First-principles data

## CmPt2 (Fd-3m)
r2SCAN results
cell volume per atom: 19.1 Å3/atom

## Zr4C (Pm-3m)
PET-OMAD-S (machine-learned potential) results
cell volume per atom: 19.1 Å3/atom

## Hg2GeSiAs4 (I-4)
PET-OMat-S (machine-learned potential) results
cell volume per atom: 25.9 Å3/atom

## Ca2PbBr6 (P-31m)
SevenNet-l3i5+D3(BJ) (machine-learned potential) results
cell volume per atom: 33.6 Å3/atom

## HgIn2TeSe3 (Cm)
PBEsol results
cell volume per atom: 30.0 Å3/atom

## C5H6F6O2 (P1)
r²SCAN+rVV10 results
cell volume per atom: 9.1 Å3/atom
measured: volume 9.68 Å³/atom (173 K, diffraction)

## CrZr2VN4 (R-3m)
r2SCAN results
cell volume per atom: 10.6 Å3/atom

## SrAg3 (Pmmn)
PBEsol results
cell volume per atom: 23.3 Å3/atom

## GdYO2Se (P3m1)
r2SCAN results
cell volume per atom: 17.7 Å3/atom

## Hf6MnIn2 (P-62m)
r2SCAN results
cell volume per atom: 21.1 Å3/atom

## Pb2RuO5 (I4mm)
r²SCAN+rVV10 results
cell volume per atom: 17.5 Å3/atom

## Ag5CuBr8 (I-4)
r²SCAN+rVV10 results
cell volume per atom: 25.8 Å3/atom